Simulation summary

PBEsol run on Zr2SiN (P63/mmc) finished: net magnetic moment = 0.00 μB/atom
PBE run on Cs4SrMnS4 (I222) finished: net magnetic moment = 0.00 μB/atom
r2SCAN run on CuSi2P3 (Cc) finished: net magnetic moment = 0.00 μB/atom
r2SCAN run on LiMoO2 (P-1) finished: net magnetic moment = 0.00 μB/atom
r2SCAN run on ZrNi2Ir (P4/mmm) finished: net magnetic moment = 0.11 μB/atom
r2SCAN run on Sc2TiB4H2 (R-3m) finished: net magnetic moment = 0.00 μB/atom
PBE run on RbBiTe2 (R-3m) finished: net magnetic moment = 0.00 μB/atom
r2SCAN run on Na2Fe3Cl8 (R-3m) (remark: the magnetic order is undecided) finished: net magnetic moment = 0.00 μB/atom
PBE run on D022 NbPd3 (I4/mmm) finished: net magnetic moment = 0.00 μB/atom
r2SCAN+rVV10 run on MgMn2Ga2Ge (P4/nmm) finished: net magnetic moment = 0.00 μB/atom
HSE06 run on Cs3BeI5 (I4/mcm) finished: net magnetic moment = 0.00 μB/atom
r2SCAN run on PmAuSb (P63/mmc) (remark: 4f moments left out) finished: net magnetic moment = 0.00 μB/atom
optB86b-vdW run on Si2H3F5 (R3m) finished: net magnetic moment = 0.00 μB/atom
LAK run on FeCoNi2 (Cm) finished: net magnetic moment = 1.59 μB/atom
HSE06 run on Na2TiO3 (C2/c) finished: net magnetic moment = 0.00 μB/atom
r2SCAN+rVV10 run on Cs2PtS2 (Immm) finished: net magnetic moment = 0.00 μB/atom
r2SCAN run on YCo3B2 (P6/mmm) finished: net magnetic moment = 0.00 μB/atom
r2SCAN+D4 run on Hg2SO4 (P2/c) finished: net magnetic moment = 0.00 μB/atom
r2SCAN run on Y2Ni3Rh (R-3m) finished: net magnetic moment = 0.00 μB/atom
r2SCAN run on NaBaTeF (P4/nmm) finished: net magnetic moment = 0.00 μB/atom
r2SCAN run on VMnB8 (P2/m) finished: net magnetic moment = 0.00 μB/atom
r2SCAN run on NaCaP (P4/nmm) finished: net magnetic moment = 0.00 μB/atom
PBE run on GdPdCd (P-62m) finished: net magnetic moment = 0.00 μB/atom; vs lab value: net moment = 2.43 μB/atom (give or take 0.1, in a field of 5 T, at 4.2 K, by magnetisation measurements)
r2SCAN run on SmTh2SnC (P4/mmm) (remark: 4f moments left out) finished: net magnetic moment = 0.00 μB/atom